First-principles data

crystal, symmetry, case, method, remark, result, lab value
NbWPt2, Pmmm, -, DFT-HSE06, -, calculated electronic band gap 0.00 eV, -
Tb3SiBr3, I4132, -, r²SCAN+rVV10, -, elastic shear modulus 28.4 GPa; tensile modulus 70.2 GPa; Poisson coefficient 0.23; calculated density 6.51 g/cm³; K 44.1 GPa; universal elastic anisotropy (AU) 1.3, -
spinel LiTi2O4, -, -, AM05, -, longitudinal sound velocity 7.80 km s⁻¹; transverse sound velocity vt 4.30 km s⁻¹; θ_Debye 650 K, "Debye temperature = 700 K (normal spinel, ceramic, 0 K, calorimetric, heat-pulse calorimetry)"
Li2CuRhF8, Cmmm, -, DFT-HSE06, -, maximum absolute local magnetic moment on Cu (atomic-sphere integration) 0.81 Bohr magnetons; maximum absolute local magnetic moment on Rh (atomic-sphere integration) 0.61 Bohr magnetons, -
BaAg2Sn, R-3m, -, DFT-r2SCAN, -, Ba 5d contribution to N(EF) in states per eV per Ba atom 0.48; Ag 4d contribution to N(EF) in states per eV per Ag atom 0.034; Sn 5s contribution to N(EF) in states per eV per Sn atom 0.039; Sn 5p contribution to N(EF) in states per eV per Sn atom 0.31, -
BaCoTe2O8, C2/m, -, r²SCAN+U, -, energy above the convex hull 159 meV per atom; calculated density 4.91 g/cm³; energy of formation including the spin-orbit interaction -1.484 eV atom⁻¹, -
CuMn4O8, C2/m, -, r²SCAN+U, -, 3d-projected electron count per Cu site in the occupied bands 9.2; VBM-referenced center of mass of the occupied Cu 3d partial DOS -3.76 eV; 3d-projected electron count per Mn site in the occupied bands 4.8; VBM-referenced center of mass of the occupied Mn 3d partial DOS -4.29 eV; 2p-projected electron count per O site in the occupied bands 5.0; VBM-referenced center of mass of the occupied O 2p partial DOS -3.78 eV, -
VW, Pm-3m, -, DFT-r2SCAN, -, D(E) averaged from about 0.4 eV below to about 0.4 eV above EF 0.881 states/eV per atom, -
Y3Co2Ge7, Cmmm, -, DFT-r2SCAN, -, electric field gradient Vzz at Co -1.32 ×10²¹ V/m²; EFG asymmetry parameter η at the Co site 0.02; magnitude of the Co quadrupole coupling constant 13.5 MHz; position of the highest-frequency peak in the cobalt NQR spectrum 2.88 MHz, -
"Se-As-Ge glass (17 at.% As and 10 at.% Ge, balance Se)", -, -, r²SCAN with HSE06's shift, "a learned potential made the glass; this method failed a lab check: Tauc gap, between like materials", calculated optical band gap Eg from the Tauc plot 1.663 eV, -
brownmillerite Sr2Mn2O5, Ima2, -, r²SCAN+U, -, hole effective mass along [100] 1.2 m₀; effective mass of holes in the c direction 3.1 m₀; hole effective mass along [010] 6.4 m₀, -
clausthalite (PbSe), -, "lead vacancy (Va_Pb) diffusion, ion charge: 2, path: the easiest", r²SCAN+rVV10 on a learned potential's paths, -, activation barrier for hopping 1.74 eV, -
Cu7S4, P63/mmc, no spin, DFT-r2SCAN, -, heat of formation -0.19 eV atom⁻¹, -
theta-Al2O3, -, (Va_Al + Va_O) complex, DFT-r2SCAN, -, "complex binding energy ((Va_Al–Va_O)^• from Va_Al′ + Va_O^••, isolated defects minus complex) 2.88 eV; complex binding energy ((Va_Al–Va_O)^× from Va_Al′′ + Va_O^••, isolated defects minus complex) 3.90 eV", -
La2IrSn3, Cm, -, DFT-r2SCAN, -, absorptive part ε2 of the interband dielectric function averaged from 800 to 2500 nm 35, -
monoclinic ZrO2, -, "point defect C_O, site 4e at 0.43 0.17 0.66", DFT-HSE06, further charges may be stable, (+/0) charge transition level above the VBM 3.19 eV; (+/0) charge transition level below the CBM 2.07 eV; (0/-) charge transition level above the VBM 3.23 eV; (0/-) charge transition level below the CBM 2.03 eV; (-/2-) charge transition level above the VBM 3.34 eV; (-/2-) charge transition level below the CBM 1.92 eV, -
EuNpO4, C2/c, -, r²SCAN+U, -, magnitude of ms(Eu) with SOC 5.96 Bohr magnetons; magnitude of ms(Np) with SOC 1.63 Bohr magnetons; total spin mag. moment incl. SO coupling 7.85 μB per formula unit, -
Ba2Rh2Zn, R-3m, -0.8% biaxial strain in the (10-10) plane, DFT-PBEsol, -, out-of-plane strain ε⊥ for the (10-10) orientation 0.259 %, -
NiIr2, C2/m, -, DFT-r2SCAN, -, electronic DOS at the Fermi energy 1.23 per eV per atom, -
WMo2Se2Te4, P-6m2, -, DFT-HSE06, doubtful: it includes the strain energy of another functional's geometry, heat of formation -0.40 eV atom⁻¹, -
HfTi2N, Cmmm, -, PET-OMAD-S (machine-learned potential), -, average volume per atom 14.4 A^3/atom, -
SrFe3(CO3)4, R3, -, r²SCAN+U and HSE06, -, static dielectric constant ε0 10.1, -
CaMgPtSn, Cmc21, -, DFT-r2SCAN, -, bulk modulus B 69 GPa, -
TaO(AsO4), P21/c, -, an optimally tuned hybrid with spin-orbit coupling, -, calculated electronic band gap 6.12 eV, -